r2SCAN+rVV10 shifted to the HSE06 gap gives Ba4TiP4 in P-43n a static refractive index n(0) of 2.85, an optical dielectric constant of 8.14, a 589 nm refractive index of 3.73, an E_onset (direct absorption, α = 1/μm) of 1.71 eV, a theoretical blueshift of the absorption onset from the bandgap of 0.03 eV and an E_onset (direct absorption, α = 10/μm) of 1.96 eV.
r2SCAN shifted to the HSE06 gap gives K2SeO4 in Pnma a static refractive index n(0) of 1.60, an optical dielectric constant of 2.55, a 589 nm refractive index of 1.61, a birefringence in the long-wavelength limit of 0.015, a birefringence at 589 nm of 0.015 and an Abbe number (ν_d) of 60. As measured, K2SeO4 (Pnma) has a refractive index of 1.535 (at 589 nm, least principal value).
r2SCAN+rVV10 shifted to the HSE06 gap gives K4AuICl2 in P2/m a static refractive index n(0) of 1.79, an optical dielectric constant of 3.19, a 589 nm refractive index of 1.86, a birefringence in the long-wavelength limit of 0.021, a birefringence at 589 nm of 0.039 and an Abbe number (ν_d) of 15.
r2SCAN+rVV10 shifted to the HSE06 gap gives LiLuTeS in P3m1 a static refractive index n(0) of 2.42, an optical dielectric constant of 5.85, a 589 nm refractive index of 2.58, a birefringence in the long-wavelength limit of 0.189, a birefringence at 589 nm of 0.265 and an E_onset (direct absorption, α = 1/μm) of 3.58 eV.
r2SCAN shifted to the HSE06 gap predicts that LaTmO3 in Pnma has a static refractive index n(0) of 1.97, an optical dielectric constant of 3.87, a 589 nm refractive index of 2.00, a birefringence in the long-wavelength limit of 0.044, a birefringence at 589 nm of 0.047 and an Abbe number (ν_d) of 46.
r2SCAN+U shifted to the HSE06 gap gives LiNi2AtO6 in R3 a static refractive index n(0) of 2.32, an optical dielectric constant of 5.38, a 589 nm refractive index of 2.72, a birefringence in the long-wavelength limit of 0.063, a birefringence at 589 nm of 0.078 and an E_onset (direct absorption, α = 1/μm) of 1.91 eV.
r2SCAN+rVV10 shifted to the HSE06 gap predicts that Rb2BaHg2S4 in C2/m has a static refractive index n(0) of 2.25, an optical dielectric constant of 5.08, a 589 nm refractive index of 2.54, a birefringence in the long-wavelength limit of 0.131, a birefringence at 589 nm of 0.271 and an E_onset (direct absorption, α = 1/μm) of 2.14 eV.
r2SCAN+rVV10 shifted to the HSE06 gap predicts that Sc2In3PuTe6 in C2/m has a static refractive index n(0) of 4.11, an optical dielectric constant of 16.9, a 589 nm refractive index of 4.15, a birefringence in the long-wavelength limit of 0.173, a birefringence at 589 nm of 0.422 and an E_onset (direct absorption, α = 1/μm) of 0.49 eV.
r2SCAN+rVV10 shifted to the HSE06 gap predicts that C18H10FeN4 in P-1 has a static refractive index n(0) of 1.92, an optical dielectric constant of 3.69, a 589 nm refractive index of 2.34, a birefringence in the long-wavelength limit of 0.175, a birefringence at 589 nm of 0.932 and an E_onset (direct absorption, α = 1/μm) of 2.02 eV.
r2SCAN shifted to the HSE06 gap gives Ag2InAsS4 in P1 a static refractive index n(0) of 2.97, an optical dielectric constant of 8.81, a 589 nm refractive index of 3.33, a birefringence in the long-wavelength limit of 0.156, a birefringence at 589 nm of 0.389 and an E_onset (direct absorption, α = 1/μm) of 1.65 eV.
r2SCAN+rVV10 shifted to the HSE06 gap gives C15H16BrNO5 in P-1 a static refractive index n(0) of 1.71, an optical dielectric constant of 2.92, a 589 nm refractive index of 1.75, a birefringence in the long-wavelength limit of 0.241, a birefringence at 589 nm of 0.276 and an Abbe number (ν_d) of 27.
r2SCAN+U shifted to the HSE06 gap gives MgV3O4F4 in Pm a static refractive index n(0) of 2.05, an optical dielectric constant of 4.21, a 589 nm refractive index of 2.23, a birefringence in the long-wavelength limit of 0.258, a birefringence at 589 nm of 0.709 and an E_onset (direct absorption, α = 1/μm) of 1.83 eV.
r2SCAN+rVV10 shifted to the HSE06 gap predicts that K5AuO2Se in P4/mmm has a static refractive index n(0) of 1.77, an optical dielectric constant of 3.13, a 589 nm refractive index of 1.83, a birefringence in the long-wavelength limit of 0.110, a birefringence at 589 nm of 0.141 and an E_onset (direct absorption, α = 1/μm) of 3.12 eV.
r2SCAN+U shifted to the HSE06 gap gives Co3Se4O10Cl2 in C2/m a static refractive index n(0) of 1.92, an optical dielectric constant of 3.70, a 589 nm refractive index of 1.97, a birefringence in the long-wavelength limit of 0.181, a birefringence at 589 nm of 0.203 and an Abbe number (ν_d) of 30.
r2SCAN shifted to the HSE06 gap gives Ca3Be2TiSi2As6O20 in P-3c1 a static refractive index n(0) of 1.84, an optical dielectric constant of 3.38, a 589 nm refractive index of 1.88, a birefringence in the long-wavelength limit of 0.045, a birefringence at 589 nm of 0.045 and an Abbe number (ν_d) of 30.
r2SCAN+rVV10 shifted to the HSE06 gap gives C2H9Cl2N5 in P21/c a static refractive index n(0) of 1.71, an optical dielectric constant of 2.92, a 589 nm refractive index of 1.74, a birefringence in the long-wavelength limit of 0.181, a birefringence at 589 nm of 0.195 and an Abbe number (ν_d) of 38.
r2SCAN+rVV10 shifted to the HSE06 gap predicts that Sc2TeSe2 in Immm has a static refractive index n(0) of 2.99, an optical dielectric constant of 8.95, a 589 nm refractive index of 3.92, a birefringence in the long-wavelength limit of 0.283, a birefringence at 589 nm of 0.755 and an E_onset (direct absorption, α = 1/μm) of 2.07 eV.
r2SCAN shifted to the HSE06 gap gives MgCrN2 in P63/mmc a static refractive index n(0) of 3.61, an optical dielectric constant of 13.0, a 589 nm refractive index of 4.45, a birefringence in the long-wavelength limit of 1.130, a birefringence at 589 nm of 2.035 and an E_onset (direct absorption, α = 1/μm) of 1.71 eV.
r2SCAN shifted to the HSE06 gap predicts that RuOF2 in P21 has a static refractive index n(0) of 2.90, an optical dielectric constant of 8.42, a 589 nm refractive index of 3.83, a birefringence in the long-wavelength limit of 0.747, a birefringence at 589 nm of 1.188 and an E_onset (direct absorption, α = 1/μm) of 1.75 eV.
r2SCAN shifted to the HSE06 gap gives BaPrNpO6 in P-31c a static refractive index n(0) of 1.97, an optical dielectric constant of 3.88, a 589 nm refractive index of 2.03, a birefringence in the long-wavelength limit of 0.142, a birefringence at 589 nm of 0.156 and an Abbe number (ν_d) of 21.
r2SCAN+U+rVV10 shifted to the HSE06 gap gives MgMn3Br8 in R-3m a static refractive index n(0) of 1.92, an optical dielectric constant of 3.68, a 589 nm refractive index of 1.96, a birefringence in the long-wavelength limit of 0.040, a birefringence at 589 nm of 0.045 and an Abbe number (ν_d) of 32.
r2SCAN shifted to the HSE06 gap gives Ag2F3 in C2/c a static refractive index n(0) of 2.17, an optical dielectric constant of 4.73, a 589 nm refractive index of 2.75, a birefringence in the long-wavelength limit of 0.439, a birefringence at 589 nm of 0.928 and an E_onset (direct absorption, α = 1/μm) of 2.35 eV.
r2SCAN shifted to the HSE06 gap gives La5O4F7 in C2 a static refractive index n(0) of 1.77, an optical dielectric constant of 3.12, a 589 nm refractive index of 1.79, a birefringence in the long-wavelength limit of 0.025, a birefringence at 589 nm of 0.027 and an Abbe number (ν_d) of 56.
r2SCAN shifted to the HSE06 gap predicts that YInTeO6 in P312 has a static refractive index n(0) of 1.87, an optical dielectric constant of 3.51, a 589 nm refractive index of 1.90, a birefringence in the long-wavelength limit of 0.048, a birefringence at 589 nm of 0.049 and an Abbe number (ν_d) of 44.
r2SCAN+U shifted to the HSE06 gap predicts that trirutile LiFe2F6 in P42nm has a static refractive index n(0) of 1.60, an optical dielectric constant of 2.55, a 589 nm refractive index of 1.60, a birefringence in the long-wavelength limit of 0.061, a birefringence at 589 nm of 0.038 and an E_onset (direct absorption, α = 1/μm) of 1.58 eV.
r2SCAN shifted to the HSE06 gap predicts that CsRbCO3 in C2/c has a static refractive index n(0) of 1.60, an optical dielectric constant of 2.55, a 589 nm refractive index of 1.61, a birefringence in the long-wavelength limit of 0.096, a birefringence at 589 nm of 0.102 and an Abbe number (ν_d) of 62.
r2SCAN shifted to the HSE06 gap predicts that KNpGeO5 in C2/c has a static refractive index n(0) of 1.86, an optical dielectric constant of 3.46, a 589 nm refractive index of 1.90, a birefringence in the long-wavelength limit of 0.076, a birefringence at 589 nm of 0.082 and an Abbe number (ν_d) of 27.
r2SCAN shifted to the HSE06 gap predicts that Ba2FeScAsO3 in P4/nmm has a static refractive index n(0) of 2.61, an optical dielectric constant of 6.81, a 589 nm refractive index of 3.16, a birefringence in the long-wavelength limit of 0.367, a birefringence at 589 nm of 1.301 and an E_onset (direct absorption, α = 1/μm) of 1.44 eV.
r2SCAN+rVV10 shifted to the HSE06 gap predicts that Zr2TiSe6 in C2/m has a static refractive index n(0) of 3.55, an optical dielectric constant of 12.6, a 589 nm refractive index of 4.33, a birefringence in the long-wavelength limit of 0.739, a birefringence at 589 nm of 1.771 and an E_onset (direct absorption, α = 1/μm) of 1.05 eV.
r2SCAN+rVV10 shifted to the HSE06 gap predicts that C18H19NO2 in P-1 has a static refractive index n(0) of 1.74, an optical dielectric constant of 3.04, a 589 nm refractive index of 1.79, a birefringence in the long-wavelength limit of 0.209, a birefringence at 589 nm of 0.228 and an Abbe number (ν_d) of 22.
r2SCAN+rVV10 shifted to the HSE06 gap gives Ca2ZnBiSb in Pmmn a static refractive index n(0) of 3.72, an optical dielectric constant of 13.8, a 589 nm refractive index of 5.09, a birefringence in the long-wavelength limit of 0.530, a birefringence at 589 nm of 1.010 and an E_onset (direct absorption, α = 1/μm) of 0.82 eV.
r2SCAN+rVV10 shifted to the HSE06 gap gives Bi2Se2S in Pnma a static refractive index n(0) of 3.76, an optical dielectric constant of 14.2, a 589 nm refractive index of 5.13, a birefringence in the long-wavelength limit of 0.323, a birefringence at 589 nm of 0.602 and an E_onset (direct absorption, α = 1/μm) of 1.76 eV.